Computed values

According to LDA, rocksalt thallium monochloride (TlCl) (space group Fm-3m) has an average linear CTE at 300 K of 24.58 10⁻⁶/K, a Grüneisen parameter at 300 K of 1.615, an isobaric heat capacity at 300 K of 50.86 J/(mol K) and a S(298.15 K) of 107.04 J/(mol K). Experiment gives TlCl (Pm-3m) a linear thermal expansion coefficient of 52.7 10⁻⁶/K (300 K), a Grüneisen parameter of 2.46, a heat capacity of 50.9 J/(mol K) (298 K) and a standard entropy of 111.3 J/(mol K) (298.15 K, evaluated compilation).
According to PET-OMAD-S (machine-learned potential), w-BN (space group P63mc) has an average linear CTE at 300 K of 1.749 10⁻⁶/K, a Grüneisen parameter at 300 K of 0.796, an isobaric heat capacity at 300 K of 17.102 J/(mol K) and a S(298.15 K) of 7.280 J/(mol K). As measured, BN (P63mc) has a linear thermal expansion coefficient of 2.7 10⁻⁶/K (wurtzite (w-BN)) and a heat capacity of 16.51 J/(mol K) (w-BN (wurtzite), 300 K). As measured, BN (phase not stated) has a standard entropy of 3.67 cal/(mol K) (298 K).
At the PBEsol level, cubic gallium monophosphide (GaP) shows an average linear CTE at 300 K of 4.903 10⁻⁶/K, a Grüneisen parameter at 300 K of 0.694, an isobaric heat capacity at 300 K of 43.76 J/(mol K) and a S(298.15 K) of 52.38 J/(mol K). In experiments on GaP (F-43m), the linear thermal expansion coefficient is 5.3 10⁻⁶/K (zincblende, 300 K), the Grüneisen parameter is 0.76 (high-temperature value, thermal expansion), the heat capacity is 43.8 J/(mol K) (298 K) and the standard entropy is 51 J/(mol K) (cubic).
At the PET-OMAD-S (machine-learned potential) level, Ag (metallic silver) (space group Fm-3m) shows an average linear CTE at 300 K of 17.02 10⁻⁶/K, a Grüneisen parameter at 300 K of 2.369, an isobaric heat capacity at 300 K of 25.12 J/(mol K) and a S(298.15 K) of 40.74 J/(mol K). As measured, Ag (Fm-3m) has a linear thermal expansion coefficient of 19.2 10⁻⁶/K (293 K, selected literature value), a Grüneisen parameter of 2.4 (fcc, 298 K, from expansion, compressibility and heat capacity), a heat capacity of 6 cal/(mol K) (293 K, Cp) and a standard entropy of 10.2 cal/(mol K) (298 K, heat capacity integration).
At the PBEsol level, rocksalt zinc monoxide (ZnO) (at 3 GPa) shows an average linear CTE at 300 K of 12.32 10⁻⁶/K, a Grüneisen parameter at 300 K of 2.013, an isobaric heat capacity at 300 K of 43.70 J/(mol K) and a S(298.15 K) of 46.92 J/(mol K). In experiments on ZnO (Fm-3m), the linear thermal expansion coefficient is 15.9 10⁻⁶/K (nanostructure, 298 K, X-ray powder diffraction). In experiments on ZnO (P63mc) at ambient pressure, the Grüneisen parameter is 0.81 and the standard entropy is 43.64 J/(mol K) (single crystal, 298.15 K, calorimetry). In experiments on ZnO (zincite, P63mc) at ambient pressure, the heat capacity is 40.25 J/(mol K) (298 K).
According to PBEsol, NaCl-type calcium monoselenide (CaSe) has an average linear CTE at 300 K of 14.59 10⁻⁶/K, a Grüneisen parameter at 300 K of 1.464, an isobaric heat capacity at 300 K of 48.48 J/(mol K) and a S(298.15 K) of 69.68 J/(mol K). Experiment gives it a heat capacity of 48.1 J/(mol K) (B1, 298.15 K) and a standard entropy of 67 J/(mol K) (B1, 298.15 K).
At the PET-OMAD-S (machine-learned potential) level, zincblende cadmium(II) selenide (CdSe) shows an average linear CTE at 300 K of 2.905 10⁻⁶/K, a Grüneisen parameter at 300 K of 0.315, an isobaric heat capacity at 300 K of 48.20 J/(mol K) and a S(298.15 K) of 86.76 J/(mol K). As measured, CdSe (P63mc) has a linear thermal expansion coefficient of 3.8 10⁻⁶/K (300 K) and a heat capacity of 49.8 J/(mol K) (300 K). As measured, CdSe (α, P63mc) has a standard entropy of 86.5 J/(mol K) (298 K).
According to PBEsol, TaV2B6 (space group R-3m) has an average linear CTE at 300 K of 5.720 10⁻⁶/K, a Grüneisen parameter at 300 K of 1.609, an isobaric heat capacity at 300 K of 143.46 J/(mol K) and a S(298.15 K) of 111.78 J/(mol K).
According to PBEsol, CuAu-ordered AlGaAs2 (space group P-4m2) has an average linear CTE at 300 K of 4.896 10⁻⁶/K, a Grüneisen parameter at 300 K of 0.632, an isobaric heat capacity at 300 K of 90.88 J/(mol K) and a S(298.15 K) of 121.56 J/(mol K).
According to PBEsol, zincblende gallium monoarsenide (GaAs) (space group F-43m) (at 2 GPa) has an average linear CTE at 300 K of 4.924 10⁻⁶/K, a Grüneisen parameter at 300 K of 0.668, an isobaric heat capacity at 300 K of 46.42 J/(mol K) and a S(298.15 K) of 65.32 J/(mol K). When GaAs (F-43m) at ambient pressure is measured, the Grüneisen parameter is 0.75 (high-temperature value, thermal expansion) and the standard entropy is 64.2 J/(mol K) (298.15 K, evaluated compilation). When GaAs (zincblende, F-43m) at ambient pressure is measured, the linear thermal expansion coefficient is 5.9 10⁻⁶/K (300 K) and the heat capacity is 50.6 J/(mol K) (300 K).
According to PET-OMAD-S (machine-learned potential), NaCl-type baria (BaO) has an average linear CTE at 300 K of 18.09 10⁻⁶/K, a Grüneisen parameter at 300 K of 2.095, an isobaric heat capacity at 300 K of 48.76 J/(mol K) and a S(298.15 K) of 75.02 J/(mol K). When it is measured, the linear thermal expansion coefficient is 12.8 10⁻⁶/K, the Grüneisen parameter is 1.598 (rock salt, 296 K), the heat capacity is 47.3 J/(mol K) (298.15 K) and the standard entropy is 70.4 J/(mol K) (298 K).
At the PBEsol level, B3 aluminum monophosphide (AlP) shows an average linear CTE at 300 K of 2.958 10⁻⁶/K, a Grüneisen parameter at 300 K of 0.461, an isobaric heat capacity at 300 K of 41.30 J/(mol K) and a S(298.15 K) of 42.36 J/(mol K). Measurements on AlP (F-43m) find a linear thermal expansion coefficient of 4.5 10⁻⁶/K (300 K), a heat capacity of 42.2 J/(mol K) (zincblende) and a standard entropy of 11.3 cal/(mol K) (298 K).
According to PBEsol, B1 tantalum(IV) carbide (TaC) (at 6 GPa) has an average linear CTE at 300 K of 4.776 10⁻⁶/K, a Grüneisen parameter at 300 K of 1.896, an isobaric heat capacity at 300 K of 36.74 J/(mol K) and a S(298.15 K) of 40.26 J/(mol K). In experiments on TaC (Fm-3m) at ambient pressure, the heat capacity is 36.72 J/(mol K) (300 K) and the standard entropy is 10.11 cal/(mol K) (298 K). In experiments on TaC (face-centred cubic, Fm-3m) at ambient pressure, the linear thermal expansion coefficient is 6.61 10⁻⁶/K.
According to PBEsol, Sr (space group Im-3m) has an average linear CTE at 300 K of 25.24 10⁻⁶/K, a Grüneisen parameter at 300 K of 1.181, an isobaric heat capacity at 300 K of 26.23 J/(mol K) and a S(298.15 K) of 54.58 J/(mol K). Experimentally, Sr (Fm-3m) has a Grüneisen parameter of 0.9 and a heat capacity of 26.4 J/(mol K) (298 K). Experimentally, Sr (fcc, Fm-3m) has a linear thermal expansion coefficient of 22.5 10⁻⁶/K (293 K) and a standard entropy of 12.5 cal/(mol K).
At the PBEsol level, rocksalt sodium fluoride (NaF) shows an average linear CTE at 300 K of 31.93 10⁻⁶/K, a Grüneisen parameter at 300 K of 1.576, an isobaric heat capacity at 300 K of 47.22 J/(mol K) and a S(298.15 K) of 51.20 J/(mol K). When NaF (Fm-3m) is measured, the linear thermal expansion coefficient is 36 10⁻⁶/K (293 K), the Grüneisen parameter is 1.51 (298 K), the heat capacity is 46.8 J/(mol K) (298 K) and the standard entropy is 51.21 J/(mol K) (298 K).
According to PBEsol, Sr3CaTe4 (space group Pm-3m) has an average linear CTE at 300 K of 15.73 10⁻⁶/K, a Grüneisen parameter at 300 K of 1.495, an isobaric heat capacity at 300 K of 199.36 J/(mol K) and a S(298.15 K) of 358.16 J/(mol K).
According to PBEsol, alpha-calcium metal (Ca) has an average linear CTE at 300 K of 20.03 10⁻⁶/K, a Grüneisen parameter at 300 K of 1.051, an isobaric heat capacity at 300 K of 25.60 J/(mol K) and a S(298.15 K) of 42.19 J/(mol K). In experiments on Ca (Fm-3m), the linear thermal expansion coefficient is 22.3 10⁻⁶/K (α, 293 to 573 K), the Grüneisen parameter is 1.1, the heat capacity is 25.2 J/(mol K) (273 to 373 K, mean over range) and the standard entropy is 41.6 J/(mol K) (298.15 K, evaluated compilation).
According to LDA, rock-salt YS (space group Fm-3m) (at 1.5 GPa) has an average linear CTE at 300 K of 9.323 10⁻⁶/K, a Grüneisen parameter at 300 K of 1.702, an isobaric heat capacity at 300 K of 46.36 J/(mol K) and a S(298.15 K) of 57.10 J/(mol K).
At the PBEsol level, Al2AsP (space group P-4m2) shows an average linear CTE at 300 K of 3.387 10⁻⁶/K, a Grüneisen parameter at 300 K of 0.492, an isobaric heat capacity at 300 K of 85.68 J/(mol K) and a S(298.15 K) of 97.72 J/(mol K).
According to PBEsol, ZnSe (zinc monoselenide) (space group Cmc21) has an average linear CTE at 300 K of 6.786 10⁻⁶/K, a Grüneisen parameter at 300 K of 0.755, an isobaric heat capacity at 300 K of 47.52 J/(mol K) and a S(298.15 K) of 72.94 J/(mol K). Experimentally, ZnSe (F-43m) has a heat capacity of 49 J/(mol K) (polycrystal, CVD) and a standard entropy of 72.12 J/(mol K) (298 K, from fit to measured heat capacities, calorimetry). Experimentally, ZnSe (sphalerite, F-43m) has a linear thermal expansion coefficient of 7.8 10⁻⁶/K. Experimentally, ZnSe (zincblende, F-43m) has a Grüneisen parameter of 0 (low-temperature limit, from thermal expansion).
At the PBEsol level, Mg3ZnO4 (space group Pm-3m) shows an average linear CTE at 300 K of 11.35 10⁻⁶/K, a Grüneisen parameter at 300 K of 1.675, an isobaric heat capacity at 300 K of 157.92 J/(mol K) and a S(298.15 K) of 129.60 J/(mol K).
At the PBEsol level, Cu3Au-type VIr3 shows an average linear CTE at 300 K of 6.551 10⁻⁶/K, a Grüneisen parameter at 300 K of 2.408, an isobaric heat capacity at 300 K of 97.36 J/(mol K) and a S(298.15 K) of 130.36 J/(mol K).
At the PET-OMAD-S (machine-learned potential) level, Cd2TeSe (space group Cm) shows an average linear CTE at 300 K of 4.228 10⁻⁶/K, a Grüneisen parameter at 300 K of 0.440, an isobaric heat capacity at 300 K of 97.08 J/(mol K) and a S(298.15 K) of 183.44 J/(mol K).
At the PBEsol level, NaCl-type hafnium(IV) carbide (HfC) shows an average linear CTE at 300 K of 5.355 10⁻⁶/K, a Grüneisen parameter at 300 K of 1.605, an isobaric heat capacity at 300 K of 37.90 J/(mol K) and a S(298.15 K) of 38.84 J/(mol K). Experiment gives it a linear thermal expansion coefficient of 6.6 10⁻⁶/K (mean), a heat capacity of 34.4 J/(mol K) (298.15 K) and a standard entropy of 40.1 J/(mol K) (298 K).